formula & space group & case & method & remark & result & measured \\
\hline
CrVO5 & Pnma, No. 62 & - & r²SCAN+U & - & heat capacity at 50 K and constant volume 18.2 J/(mol K); heat capacity at 100 K and constant volume 51.8 J/(mol K); heat capacity at 200 K and constant volume 98.7 J/(mol K); heat capacity at 298 K and constant volume 123.9 J/(mol K); heat capacity at 600 K and constant volume 156.1 J/(mol K); heat capacity at 1000 K and constant volume 167.3 J/(mol K) & - \\
LaPd4Pt2 & I4/mmm, No. 139 & - & r²SCAN & - & E_hull 28 meV atom⁻¹; cohesive energy (E_coh) 5.11 eV atom⁻¹; total DOS at the Fermi energy 0.67 per eV per atom; unrenormalized Sommerfeld coefficient γ0 11.06 mJ/(mol K²); density 12.94 g/cc; DFT+SOC formation energy -0.582 eV atom⁻¹ & - \\
actinium bromide (AcBr3) & P6_3/m, No. 176 & - & r²SCAN+rVV10 & - & heat capacity at 50 K and constant volume 52.4 J/(mol K); heat capacity at 100 K and constant volume 82.8 J/(mol K); heat capacity at 200 K and constant volume 95.2 J/(mol K); heat capacity at 298 K and constant volume 97.6 J/(mol K); heat capacity at 600 K and constant volume 99.2 J/(mol K); heat capacity at 1000 K and constant volume 99.6 J/(mol K) & - \\
Sc3RhPt3 & R-3, No. 148 & - & r²SCAN & - & E_hull 16 meV atom⁻¹; cohesive energy (E_coh) 6.13 eV atom⁻¹; total DOS at the Fermi energy 0.47 per eV per atom; unrenormalized Sommerfeld coefficient γ0 7.77 mJ/(mol K²); density 11.39 g/cc; DFT+SOC formation energy -1.160 eV atom⁻¹ & - \\
Ca2InGaN2 & P4mm, No. 99 & - & r²SCAN & - & E_hull 70 meV atom⁻¹; cohesive energy (E_coh) 3.94 eV atom⁻¹; total DOS at the Fermi energy 0.13 per eV per atom; unrenormalized Sommerfeld coefficient γ0 1.80 mJ/(mol K²); density 4.76 g/cc & - \\
iron monoboride (FeB) & Cmcm, No. 63 & uniaxial strain ε = +1% along [010] & PBEsol+DMFT & - & electronic heat capacity coefficient 23.06 mJ/(mol K²) & unstrained FeB (Pnma): Sommerfeld coefficient 10.33 mJ/(mol K²) \\
silver sulfide (Ag2S) & Cmcm, No. 63 & - & r²SCAN, harmonic, at constant volume & relaxed again to a c axis 8% shorter than its try's & harmonic phonon specific heat Cph at 298 K using the r2SCAN functional 71.4 J/(mol K) & Ag2S (alpha, orthorhombic, P21/c): heat capacity 76.53 J/(mol K) (298 K) \\
Mn3B4 & Immm, No. 71 & - & r²SCAN & - & 300 K volume 8.24 Å3/atom; density at room temperature 5.99 g/cc; static bulk modulus 232 GPa; inverse compressibility at 0 K 223 GPa; inverse compressibility at room temperature 220 GPa; isobaric heat capacity at room temperature 121.8 J/(mol K) & volume 8.24 Å³/atom (diffraction), density 6.12 g/cm³ \\
Na3RhCl6 & P-31c & - & r²SCAN & - & S_vib at 50 K 42 J/(mol K); S_vib at 100 K 119 J/(mol K); S_vib at 200 K 250 J/(mol K); S_vib at 298 K 340 J/(mol K); S_vib at 600 K 508 J/(mol K); S_vib at 1000 K 634 J/(mol K) & - \\
Zr6SnSb2 & P-62m, No. 189 & - & r²SCAN & - & E_hull 23 meV atom⁻¹; cohesive energy (E_coh) 5.39 eV atom⁻¹; total DOS at the Fermi energy 0.27 per eV per atom; unrenormalized Sommerfeld coefficient γ0 5.76 mJ/(mol K²); density 7.32 g/cc; DFT+SOC formation energy -0.665 eV atom⁻¹ & - \\
ScFe2Ga4 & I4/mmm, No. 139 & - & PBEsol+DMFT & - & electronic heat capacity coefficient 101.15 mJ/(mol K²) & - \\
amorphous Nb61Zr39 oxide & - & - & r²SCAN+rVV10 & a learned potential made the glass & phonon entropy Sph (T = 300 K) 2.30 k_B per atom; zero-point vibrational energy 70.6 meV atom⁻¹ & - \\
LaMgSn6 & P4/mmm & - & r²SCAN & - & E_hull 112 meV atom⁻¹; cohesive energy (E_coh) 3.37 eV atom⁻¹; total DOS at the Fermi energy 0.49 per eV per atom; unrenormalized Sommerfeld coefficient γ0 9.20 mJ/(mol K²); density 6.84 g/cc; DFT+SOC formation energy -0.217 eV atom⁻¹ & - \\
Mn2Ga2AlIn & Amm2 & - & PBEsol+DMFT & - & electronic heat capacity coefficient 65.58 mJ/(mol K²) & - \\
Ta4CuGe & P4/mcc, No. 124 & - & r²SCAN & - & E_hull 75 meV atom⁻¹; cohesive energy (E_coh) 6.78 eV atom⁻¹; total DOS at the Fermi energy 0.79 per eV per atom; unrenormalized Sommerfeld coefficient γ0 11.16 mJ/(mol K²); density 14.58 g/cc; DFT+SOC formation energy -0.188 eV atom⁻¹ & - \\
B27-titanium monoboride (TiB) & - & - & PBEsol+DMFT & - & electronic heat capacity coefficient 2.666 mJ/(mol K²) & Sommerfeld coefficient 2.96 mJ/(mol K²) \\
FeCoSi & Pnma & - & PBEsol+DMFT & - & electronic heat capacity coefficient 19.743 mJ/(mol K²) & - \\
BaCu2O3 & Cmmm, No. 65 & - & r²SCAN & - & heat capacity at 50 K and constant volume 27.6 J/(mol K); heat capacity at 100 K and constant volume 66.6 J/(mol K); heat capacity at 200 K and constant volume 108.0 J/(mol K); heat capacity at 298 K and constant volume 126.0 J/(mol K); heat capacity at 600 K and constant volume 142.8 J/(mol K); heat capacity at 1000 K and constant volume 147.0 J/(mol K) & - \\
Ba2CdWO6 & I4/m, No. 87 & - & PET-OMAD-S (machine-learned potential) & - & lowest optical-branch frequency at the BZ center (negative for an imaginary mode) 45.87 1/cm; αV/3 (300 K) 11.33 ppm/K; average Grüneisen parameter at room temperature 1.788; Cp(300 K) 212.2 J/(mol K); S(298.15 K) 273.3 J/(mol K) & - \\
C3H10Mn2N2Se2 & Cmc21 & - & r²SCAN+rVV10 & - & heat capacity at 50 K and constant volume 63 J/(mol K); heat capacity at 100 K and constant volume 118 J/(mol K); heat capacity at 200 K and constant volume 169 J/(mol K); heat capacity at 298 K and constant volume 205 J/(mol K); heat capacity at 600 K and constant volume 296 J/(mol K); heat capacity at 1000 K and constant volume 365 J/(mol K) & - \\
V4CN3 & P2/m & - & PBEsol+DMFT & - & electronic heat capacity coefficient 12.592 mJ/(mol K²) & - \\
Y2NiFeO6 & P2_1/c, No. 14 & - & r²SCAN+U & - & E_hull 12 meV atom⁻¹; total DOS at the Fermi energy 0.12 per eV per atom; unrenormalized Sommerfeld coefficient γ0 2.9 mJ/(mol K²); density 5.87 g/cc & - \\
MnAl2Te4 & I-42m, No. 121 & - & r²SCAN+rVV10 & - & S_vib at 50 K 46.9 J/(mol K); S_vib at 100 K 110.6 J/(mol K); S_vib at 200 K 204.4 J/(mol K); S_vib at 298 K 268.1 J/(mol K); S_vib at 600 K 385.7 J/(mol K); S_vib at 1000 K 473.9 J/(mol K) & - \\
antiperovskite Sc3BPb & - & - & PBEsol & - & lowest optical-branch frequency at the BZ center (negative for an imaginary mode) 110.2 1/cm; αV/3 (300 K) 9.289 ppm/K; average Grüneisen parameter at room temperature 1.301; Cp(300 K) 110.00 J/(mol K); S(298.15 K) 145.75 J/(mol K) & - \\
Ti4MoC5 & R-3m & element: Mo & r²SCAN, harmonic & - & first phonon band gap edge ratio from r2SCAN (upper/lower, 1 when there is no gap) 1.16; zero-point energy (ZPE) calculated with r2SCAN 79.8 meV atom⁻¹; phonon entropy at 298 K calculated with r2SCAN 142 J/(mol K); average vibrational frequency of Mo (r2SCAN) 165 1/cm; average force constant of the Mo atoms from the r2SCAN meta-GGA 181 N/m; single-axis r.m.s. atomic displacement √⟨u²⟩ of Mo at T = 0 K (r2SCAN meta-GGA) 0.0344 Å & - \\
CoRuCu16 & C2/m, No. 12 & - & PBEsol+DMFT & - & electronic heat capacity coefficient 100.15 mJ/(mol K²) & - \\
BaRh2As & R-3m, No. 166 & - & PBEsol+DMFT & - & electronic heat capacity coefficient 4.228 mJ/(mol K²) & - \\
Ba3AuAl4 & Pmmn, No. 59 & - & r²SCAN & - & E_hull 65 meV atom⁻¹; cohesive energy (E_coh) 3.37 eV atom⁻¹; total DOS at the Fermi energy 0.36 per eV per atom; unrenormalized Sommerfeld coefficient γ0 6.88 mJ/(mol K²); density 4.67 g/cc; DFT+SOC formation energy -0.392 eV atom⁻¹ & - \\
Ir2Ni2GeSi & P4mm, No. 99 & - & PBEsol+DMFT & - & electronic heat capacity coefficient 16.710 mJ/(mol K²) & - \\
titanium aluminide (TiAl) & Pnma, No. 62 & - & PBEsol & - & lowest optical-branch frequency at the BZ center (negative for an imaginary mode) 152.5 1/cm; αV/3 (300 K) 9.221 ppm/K; average Grüneisen parameter at room temperature 1.420; Cp(300 K) 45.46 J/(mol K); S(298.15 K) 47.06 J/(mol K) & TiAl (P4/mmm): heat capacity 49.24 J/(mol K) (298 K), standard entropy 52.3 J/(mol K) (298 K); TiAl (γ, P4/mmm): linear thermal expansion coefficient 11 10⁻⁶/K (polycrystal, 300 K) \\
Co3RhPt12 & P4/mmm & - & r²SCAN & - & E_hull 5 meV atom⁻¹; cohesive energy (E_coh) 5.59 eV atom⁻¹; total DOS at the Fermi energy 0.99 per eV per atom; unrenormalized Sommerfeld coefficient γ0 37.3 mJ/(mol K²); density 18.61 g/cc; DFT+SOC formation energy -0.092 eV atom⁻¹ & - \\
Sr2Ge2Si & C2/m, No. 12 & - & r²SCAN, harmonic, at constant volume & - & harmonic phonon specific heat Cph at 298 K using the r2SCAN functional 118.0 J/(mol K) & - \\